DFT results

| Formula | Symmetry | Method | Result | experimental value |
|---|---|---|---|---|
| HfBi2SrO6 | R3, rhombohedral | r2SCAN | clamped-ion dielectric permittivity ε(∞) 5.02; ionic dielectric constant ε_ion 29.2; refr. index 2.24; birefringence 0.066; sub-bandgap reflectance 0.147; electronic polarizability αe 21.5 Å³ per formula unit | - |
| rock-salt KF | - | PBE | clamped-ion dielectric permittivity ε(∞) 1.96 | electronic permittivity 1.85 |